Calculated properties

B2 PdCu (Pm-3m), +1.2% equibiaxial strain in (001); GGA-PBEsol; bulk resistivity at room temperature 4.6 uOhm cm; vs lab value: unstrained PdCu (Pm-3m): resistivity 5.48 μΩ cm (polycrystal, 295 K, resistometry)
Bi2CoMnO6 (C2/c); r²SCAN; volume per atom 11.8 Å3/atom
CsVO3 (cesium metavanadate) (Pbcm); GGA-PBE; crystallographic density Dx 3.36 g/cm3; formation energy with respect to competing phases -41 meV atom⁻¹; atomisation energy per atom 5.48 eV per atom
rock-salt scandium phosphide(100) slab; GGA-PBE; E_surf 0.75 J/m²
Na3BiZn2O6 (C2/m); HSE; calculated bandgap 2.96 eV
BiSbSeTe2 (C2/m), 2D form, layer count 1; PBE+D3 (remark: doubtful: it includes the strain energy of another functional's geometry); formation enthalpy -0.18 eV per atom
ThRu3B2 (P6/mmm), without spin polarization; r²SCAN; shear modulus G 110 GPa; tensile modulus 286 GPa
zinc-blende ZnS (F-43m), under uniaxial strain of +1% in the [111] direction; GGA-PBEsol; length of lattice vector a 5.368 angstrom; crystallographic density Dx 4.184 g/cm3; mean distance to the closest neighbouring atom 2.323 angstrom; shortest Zn nearest-neighbour distance 2.323 angstrom; d_max from Zn to its first coordination shell 2.330 angstrom; mean lateral strain ε_lat -0.239 %; vs lab value: unstrained ZnS (F-43m): density 4080 kg/m³ (polycrystal, standard CVD); unstrained ZnS (cubic (c-ZnS), F-43m): a = 5.41 Å
V4Al (I4/mmm); r²SCAN; crystallographic density Dx 5.44 g/cm3; atomisation energy per atom 4.62 eV per atom; N(EF) 0.74 per eV per atom
CoCuAl2 (Fm-3m); r²SCAN; N(E) within ~0.2 eV of EF 0.510 states/eV per atom; average Fermi velocity 5.541 10⁵ m/s; VRH shear modulus G 74.93 GPa; E_Hill 195.2 GPa; elastic stiffness constant C11 209.9 GPa; elastic stiffness constant C12 142.8 GPa
NaTaO3 (sodium tantalate) (R3c); r2SCAN+rVV10; volume per atom 11.7 Å3/atom; vs lab value: NaTaO3 (Pnma): volume 11.74 Å³/atom (diffraction)
cubic Laves phase YRh2; GGA-PBEsol; bulk resistivity at room temperature 25.1 uOhm cm
TaGe2 (tantalum digermanide) (Fddd); r2SCAN+rVV10; crystallographic density Dx 10.09 g/cm3; formation energy with respect to competing phases 212 meV atom⁻¹; atomisation energy per atom 5.51 eV per atom; N(EF) 0.39 per eV per atom; vs lab value: TaGe2 (CrSi2 type, P6222): density 11.28 g/cm³ (pycnometric)
TiHfCAs (P4/mmm); DFT-LDA; volume per atom 14.7 Å3/atom
TcRh3 (R-3m); r²SCAN; formation enthalpy -0.08 eV per atom
LuZr4Ga3 (Cmcm); r²SCAN; crystallographic density Dx 7.39 g/cm3; formation energy with respect to competing phases 19 meV atom⁻¹; atomisation energy per atom 5.01 eV per atom; N(EF) 0.63 per eV per atom